First-principles data

## HfTiTa$_{2}$Si$_{8}$ [No. 3], [001], [010] shear strain component = +6.75%
PET-OMat-S (machine-learned potential) results
energy relative to the unstrained cell: 19.48 meV/atom
shear stress: 6.232 GPa

## ScNi$_{2}$Al$_{3}$ [No. 191]
r2SCAN results
reflectance (450 nm): 40 %
reflectance (550 nm): 46 %
reflectance (633 nm): 45 %
reflectance (650 nm): 45 %

## CaErO(BO3) [Pnma]
r²SCAN shifted to the HSE06 gap results
refractive index at long wavelengths: 1.74
electronic permittivity: 3.04
refractive index at 589 nm: 1.76
birefringence at long wavelengths: 0.031
birefringence at 589 nm: 0.033
Abbe number: 60

## tellurium dioxide (TeO$_{2}$) [No. 15], substitutional Cr impurity at the Te site (Cr$_{Te}$)
r²SCAN+rVV10 with HSE06 band edges results
zero phonon line (electron capture at charge 0): 2.23 eV
relaxation energy (electron capture at charge 0): 1.19 eV
mean phonon energy (electron capture at charge 0): 65 meV
lower bound on the Huang Rhys factor (electron capture at charge 0): 18.3
classical barrier to nonradiative capture (electron capture at charge 0): 0.23 eV
emission peak if radiative (electron capture at charge 0): 1.04 eV

## selenium (Se) [No. 20]
r²SCAN + SOC results
undoped conductivity over relaxation time (a, 900 K): 0.0024 ×10¹⁸ per Ω m s
undoped conductivity over relaxation time (b, 900 K): 0.0016 ×10¹⁸ per Ω m s
undoped conductivity over relaxation time (c, 900 K): 0.0027 ×10¹⁸ per Ω m s

## Sr$_{2}$CdBr$_{6}$ [No. 147]
r²SCAN+rVV10 results
energy above hull: 38 meV/atom
cohesive energy: 3.49 eV/atom
density: 4.94 g/cm³

## LiBa$_{2}$C$_{3}$F [No. 127]
r2SCAN results
density: 4.63 g/cm³
energy above competing phases: 13 meV/atom
cohesive energy: 5.19 eV/atom

## Ca$_{2}$HfO$_{4}$ [No. 61]
a hybrid's calculation of manganese's light (HSE06 ΔSCF on r²SCAN+U's structure, scaled to measurement) results
energy of Mn²⁺'s emission: 2.087 eV

## USCl3 [Imma]
r²SCAN+rVV10 results
mean Bader charge (U): 2.36 e
mean Bader charge (S): -0.75 e
mean Bader charge (Cl): -0.54 e

## FePtPdCu [I-4m2], Pb substituting for Pd, 1 in 8
PBEsol results
density of states within about 0.4 eV of the Fermi level: 0.621 states/eV per atom
spin polarisation near the Fermi level: -51.62 %
largest spin moment on one atom: 3.171 μB

## BaLa$_{3}$ [No. 123]
r2SCAN results
states at the Fermi level per eV per atom of its element (Ba 5d): 0.88
states at the Fermi level per eV per atom of its element (La 5d): 0.88
states at the Fermi level per eV per atom of its element (La 4f): 0.082

## CrPd$_{3}$Au [No. 15], collinear AFM, moments changing sign from one (001) plane to the next
PBEsol results
net magnetic moment: 0.00 μB/atom

## cubic Dy$_{2}$O$_{3}$(110) with a rhombohedral RbTmO$_{2}$(10$\bar{1}$4) overlayer
r²SCAN+rVV10 results
work of separation: 1.39 J/m²
shortest distance across: 2.21 Å
interface dipole: -0.646 eV

## As4S4 [C2/c]
r2SCAN results
electronic permittivity by r2SCAN: 5.94

## amorphous In51Zn22Sn18Hf9 oxide
r²SCAN+rVV10 results
remark: a learned potential made the glass
Cahill-Pohl minimum thermal conductivity at 300 K: 0.88 W/(m K)
Cahill-Pohl minimum thermal conductivity at high temperature: 0.97 W/(m K)
longitudinal speed of sound: 4.73 km/s
transverse speed of sound: 2.43 km/s

## Ta3AlC2 [P63/mmc], Hf substituting for Ta (3-fold site), 1 in 24
r2SCAN results
lattice constant a: 3.096 Å
lattice constant c: 19.19 Å
mean distance from the doped site to its 3 nearest neighbours: 2.229 Å
change in volume per atom: 0.503 %

## BeGeP$_{2}$ [No. 33]
r2SCAN results
density: 3.40 g/cm³
energy above competing phases: 13 meV/atom
cohesive energy: 3.94 eV/atom

## barium nonahydridorhenate (BaReH$_{9}$) [No. 194]
r2SCAN results
bulk modulus: 34 GPa
measured: bulk modulus = 23.9 GPa (powder, X-ray diffraction in a diamond anvil cell to 33 GPa)

## delafossite CuCrO$_{2}$(1$\bar{1}$02)/tetragonal Ba$_{3}$TiS$_{5}$(001) heterojunction
r²SCAN+rVV10 with HSE06 band edges results
valence offset (film less substrate): -0.669 eV
conduction offset (film less substrate): 0.387 eV

## Zr$_{3}$ZnC [No. 63]
r2SCAN results
electrons per atom (filled shells, Zr 4d): 3.1
band centre from the Fermi level (filled shells, Zr 4d): -1.83 eV
electrons per atom (filled shells, Zn 3d): 9.9
band centre from the Fermi level (filled shells, Zn 3d): -7.06 eV
electrons per atom (filled shells, C 2p): 3.3
band centre from the Fermi level (filled shells, C 2p): -3.04 eV

## Ag$_{3}$(PF$_{6}$)Cl$_{2}$ [No. 12]
r2SCAN results
energy above hull: 0.0 meV/atom
cohesive energy: 3.50 eV/atom
density: 4.52 g/cm³

## SrPdAl$_{2}$ [No. 11]
HSE06 results
theoretical band gap: 0.00 eV

## HfTa$_{2}$Ru$_{3}$ [No. 123]
r2SCAN results
states at the Fermi level: 0.81 per eV per atom

## orthorhombic Mg2AgN [No. 63]
r2SCAN results
plasma frequency: 4.42 eV
rms Fermi velocity: 7.53 ×10⁵ m/s
resistivity times mean free path: 20.9 ×10⁻¹⁶ Ω m²
lowest plasma frequency: 1.34 eV
highest plasma frequency: 6.16 eV
resistivity times mean free path along best axis: 11.5 ×10⁻¹⁶ Ω m²

## Zr$_{2}$Co$_{3}$Sn [No. 194]
r2SCAN results
nearest neighbours (Co–Co): 2.34 Å
nearest neighbours (Co–Sn): 2.64 Å
nearest neighbours (Zr–Co): 2.95 Å

## BeSnN$_{2}$ [No. 33], negative charge carriers (e⁻)
r²SCAN + SOC results
Seebeck coefficient at 600 K (doping 1e+18 per cm³): -398 μV/K
Seebeck coefficient at 600 K (doping 1e+19 per cm³): -209 μV/K
Seebeck coefficient at 600 K (doping 1e+20 per cm³): -72 μV/K

## GeNb$_{2}$Te$_{4}$ [No. 14], substitutional O impurity at the Te site (O$_{Te}$), Wyckoff 4e, fractional coordinates (0.37, 0.74, 0.12), defect formation energy minimized over allowed chemical potentials
r²SCAN+rVV10 with HSE06 band edges results
formation energy with Fermi level at valence band top (charge +1): 2.46 eV
formation energy with Fermi level at valence band top (charge 0): 2.20 eV

## Sc4Ni2RhGa [R-3m]
r2SCAN results
elastic constant (C11): 184 GPa
elastic constant (C12): 82.6 GPa
elastic constant (C13): 72.2 GPa
elastic constant (C33): 192 GPa
elastic constant (C44): 49.0 GPa
elastic constant (C14): -8.1 GPa

## F-43m AlAs(110) on P-3m1 BaMg2As2(0001)
r²SCAN+rVV10 results
work of separation: 0.82 J/m²
shortest distance across: 2.50 Å
interface dipole: 1.44 eV

## WPO$_{5}$ [No. 19]
r²SCAN+U results
gap slope with pressure: 62.3 meV/GPa
theoretical gap slope with log volume: -3.46 eV
theoretical least direct gap slope with log volume: -3.30 eV
log moment slope with log volume: 0.33
hydrostatic bulk modulus: 55.6 GPa

## C$_{6}$H$_{14}$Cl$_{3}$N$_{2}$NaO$_{8}$ [No. 2]
r²SCAN+rVV10 results
bulk over shear modulus: 3.05
longitudinal sound speed: 4.09 km/s
transverse sound speed: 1.96 km/s
mean sound speed: 2.20 km/s
Debye temperature: 300 K
minimum lattice thermal conductivity: 0.93 W/(m K)

## Ag$_{2}$Mg$_{2}$SeO$_{6}$ [No. 12]
HSE06 results
theoretical band gap: 2.35 eV